Simulation summary

Formula, Space group, Theory, Result, observed
Heusler Co2FeGa, -, optB86b-vdW, average volume per atom 11.4 Å³/atom, volume 11.80 Å³/atom (diffraction)
LiTcO4, P-1, r²SCAN, E_f -1.79 eV/atom, -